Crystal	Symmetry	System	measured	Functional	Result
lithium borofluoride (LiBF₄)	I4₁/amd, no. 141	-	-	r2SCAN, harmonic	ratio of the lowest phonon gap's upper edge to its lower (1 if there is no gap) by r2SCAN 1.18; zero-point energy by r2SCAN 78.9 meV per atom; vibrational entropy at 298 K by r2SCAN 126.6 J/(mol K)
Sn₃PbTe₄	Pm3̄m, no. 221	-	-	PET-OMAD-S (machine-learned potential)	mean linear thermal expansion coefficient at 300 K 21.99 10⁻⁶/K; mean Grüneisen parameter at 300 K 2.141; heat capacity at constant pressure at 300 K 205.44 J/(mol K); entropy at 298.15 K 414.80 J/(mol K)
Y₅Pt₂In₄	Pbam, no. 55	-	-	PBEsol, quasi-harmonic to first order, at constant pressure	heat capacity at constant pressure at 300 K by PBEsol 276 J/(mol K)
Hf₂MgB₆	R3̄m, no. 166	-	-	PET-OMAD-S (machine-learned potential)	mean linear thermal expansion coefficient at 300 K 6.698 10⁻⁶/K; mean Grüneisen parameter at 300 K 1.461; heat capacity at constant pressure at 300 K 148.86 J/(mol K); entropy at 298.15 K 123.75 J/(mol K)
LuThPd₂	Amm2, no. 38	-	-	PBEsol, quasi-harmonic to first order, at constant pressure	heat capacity at constant pressure at 300 K by PBEsol 101.2 J/(mol K)
CdHgSe2	P-4m2	-	-	PBEsol	lowest optical phonon at the zone centre (negative if imaginary) 25.73 cm⁻¹; mean linear thermal expansion coefficient at 300 K 2.859 10⁻⁶/K; mean Grüneisen parameter at 300 K 0.317; heat capacity at constant pressure at 300 K 96.76 J/(mol K); entropy at 298.15 K 186.44 J/(mol K)
Ta3Nb	Fm-3m	-	-	PBEsol	mean linear thermal expansion coefficient at 300 K 6.753 10⁻⁶/K; mean Grüneisen parameter at 300 K 1.747; heat capacity at constant pressure at 300 K 101.28 J/(mol K); entropy at 298.15 K 159.04 J/(mol K)
Zr₈Ti₂Sb₇	P3̄1m, no. 162	-	-	a learned potential, harmonic, on a structure that the potential relaxed and DFT didn't	ratio of the lowest phonon gap's upper edge to its lower (1 if there is no gap) by a learned potential 1; zero-point energy by a learned potential 29.4 meV per atom; vibrational entropy at 298 K by a learned potential 583 J/(mol K)
Li4Hf16Pd17Sn17	I-4	element: Sn	-	r2SCAN, harmonic	ratio of the lowest phonon gap's upper edge to its lower (1 if there is no gap) by r2SCAN 1.44; zero-point energy by r2SCAN 28.7 meV per atom; vibrational entropy at 298 K by r2SCAN 1917 J/(mol K); mean frequency of Sn's vibrations by r2SCAN 142 cm⁻¹; mean force constant of Sn by r2SCAN 156 N/m; root-mean-square displacement of Sn along one axis at 0 K by r2SCAN 0.0337 Å
CsNi2Sb2	C2/m	-	-	a learned potential, harmonic, at constant volume, on a structure that the potential relaxed and DFT didn't	harmonic heat capacity at 298 K by a learned potential 119.5 J/(mol K)
B1 magnesium monoxide (MgO)	-	-	linear thermal expansion coefficient = 13.5 10⁻⁶/K (average), Grüneisen parameter = 1.54 (NaCl structure, from thermal data), heat capacity = 8.94 cal/(mol K) (periclase, 298 K), standard entropy = 26.95 J/(mol K) (298 K, microcrystal)	PBE	mean linear thermal expansion coefficient at 300 K 11.49 10⁻⁶/K; mean Grüneisen parameter at 300 K 1.583; heat capacity at constant pressure at 300 K 38.48 J/(mol K); entropy at 298.15 K 28.94 J/(mol K)
SrMgVN₃	P2₁, no. 4	-	-	r2SCAN, harmonic	ratio of the lowest phonon gap's upper edge to its lower (1 if there is no gap) by r2SCAN 1.04; zero-point energy by r2SCAN 72.1 meV per atom; vibrational entropy at 298 K by r2SCAN 112.8 J/(mol K)
Lu2NiBeB8	Amm2	-	-	PET-OMat, quasi-harmonic to first order, at constant pressure, on a structure that the potential relaxed and DFT didn't	heat capacity at constant pressure at 300 K by a learned potential 199 J/(mol K)
IrZn₂	Cmcm, no. 63	element: Zn	-	a learned potential, harmonic, on a structure that the potential relaxed and DFT didn't	ratio of the lowest phonon gap's upper edge to its lower (1 if there is no gap) by a learned potential 1; zero-point energy by a learned potential 28.7 meV per atom; vibrational entropy at 298 K by a learned potential 104.7 J/(mol K); mean frequency of Zn's vibrations by a learned potential 173 cm⁻¹; root-mean-square displacement of Zn along one axis at 298 K by a learned potential 0.078 Å
2H-SiC	P63mc	at 2 GPa	SiC (hexagonal α, P63mc) at ambient pressure: standard entropy = 16.48 J/(mol K) (298 K)	PBEsol	entropy at 298.15 K 17.074 J/(mol K)
LuCuSi	P6̄m2, no. 187	-	-	r2SCAN, harmonic	ratio of the lowest phonon gap's upper edge to its lower (1 if there is no gap) by r2SCAN 1.57; zero-point energy by r2SCAN 33.2 meV per atom; vibrational entropy at 298 K by r2SCAN 101.1 J/(mol K)
CaPb₃S₄	Pm3̄m, no. 221	-	-	PBEsol	mean linear thermal expansion coefficient at 300 K 16.81 10⁻⁶/K; mean Grüneisen parameter at 300 K 1.935; heat capacity at constant pressure at 300 K 197.36 J/(mol K); entropy at 298.15 K 324.80 J/(mol K)
cadmium monosulfide (CdS)	P6₃mc, no. 186	-	CdS (wurtzite, P63mc): standard entropy = 71 J/(mol K) (298 K)	PBEsol	entropy at 298.15 K 72.82 J/(mol K)
ThNi2Zn3	P6/mmm	element: Zn	-	PBEsol, harmonic	ratio of the lowest phonon gap's upper edge to its lower (1 if there is no gap) by PBEsol 1; zero-point energy by PBEsol 26.6 meV per atom; vibrational entropy at 298 K by PBEsol 219.6 J/(mol K); harmonic heat capacity at 298 K by PBEsol 143.4 J/(mol K); mean frequency of Zn's vibrations by PBEsol 160 cm⁻¹; root-mean-square displacement of Zn along one axis at 298 K by PBEsol 0.082 Å
Co₃MnO₄	I4/mmm, no. 139	-	-	r2SCAN+U, harmonic, at constant volume	harmonic heat capacity at 298 K by r2SCAN+U 168.0 J/(mol K)
CeTi₂O₆	C2/m, no. 12	-	heat capacity = 173 J/(mol K) (298.15 K, adiabatic calorimetry)	a learned potential, quasi-harmonic to first order, at constant pressure, on a structure that the potential relaxed and DFT didn't	heat capacity at constant pressure at 300 K by a learned potential 171.9 J/(mol K)
diindium trisulfide (In₂S₃)	Cm, no. 8	element: In	In2S3 (I41/amd): standard entropy = 163.6 J/(mol K) (298.15 K, evaluated compilation)	PET-MAD, harmonic, on a structure that the potential relaxed and DFT didn't	ratio of the lowest phonon gap's upper edge to its lower (1 if there is no gap) by a learned potential 1.03; zero-point energy by a learned potential 35.3 meV per atom; vibrational entropy at 298 K by a learned potential 170.5 J/(mol K); mean frequency of In's vibrations by a learned potential 121 cm⁻¹; mean force constant of In by a learned potential 154 N/m
Th2SiP6O21	P21	-	-	PET-MAD, harmonic, at constant volume, on a structure that the potential relaxed and DFT didn't	harmonic heat capacity at 298 K by a learned potential 477 J/(mol K)
SrCd₂As₂	P3̄m1, no. 164	-	-	PBEsol	lowest optical phonon at the zone centre (negative if imaginary) 61.62 cm⁻¹; mean linear thermal expansion coefficient at 300 K 14.65 10⁻⁶/K; thermal expansion coefficient across the c axis at 300 K 12.10 10⁻⁶/K; thermal expansion coefficient along the c axis at 300 K 19.74 10⁻⁶/K; mean Grüneisen parameter at 300 K 1.458; heat capacity at constant pressure at 300 K 123.25 J/(mol K)